First-principles data

| formula | space group | system | measured | method | remark | average volume per atom [Å³/atom] |
|---|---|---|---|---|---|---|
| rutile VO2 | P42/mnm | spins parallel | VO2 (P42/mnm): volume 9.77 Å³/atom (diffraction) | GGA-PBEsol | - | 10 |
| hexagonal Ti3Pd3Ge2Si | P-62m | - | - | r²SCAN | - | 15 |
| monoclinic TlSrCdBr5 | C2/c | - | - | r2SCAN+rVV10 | - | 37 |
| monoclinic (H3O)Ti2O3(HF)F3·2H2O | P2_1 | - | - | r2SCAN+rVV10 | - | 9 |
| orthorhombic CsRbCdBr4 | Ama2 | - | - | r2SCAN+rVV10 | - | 39 |
| orthorhombic SrHBr3 | Pna2_1 | - | - | r2SCAN+rVV10 | - | 28 |
| V0.1Ti0.9O2 | Pnma | random solid solution | - | r2SCAN+U | - | 11 |
| cubic Sr4ScTi3O12 | Im-3m | - | - | r²SCAN | - | 12 |
| rhombohedral KHfS2 | R-3m | - | - | GGA-PBEsol | doubtful: two programs disagree under PBEsol | 21 |
| orthorhombic CoGaAl2 | Cmcm | -2% equibiaxial strain in (010) | - | HSE | - | 14 |
| rhombohedral CaGdPTe | R3m | - | - | r²SCAN | - | 28 |
| monoclinic Cu2B2S3Se | Pc | [100] axis strained uniaxially by -3% | - | PET-MAD-S 1.6 (machine-learned potential) | - | 15 |
| orthorhombic Ca3Ag4Bi4 | Immm | - | - | r2SCAN+rVV10 | - | 26 |
| BeZn2STeSe | C2 | - | - | r²SCAN | - | 22 |
| hexagonal LaCeCu2Sn2 | P-6m2 | - | - | MACE-MPA-0 (machine-learned potential) | - | 24 |
| orthorhombic BeAlSnP3 | Imm2 | - | - | r²SCAN | - | 20 |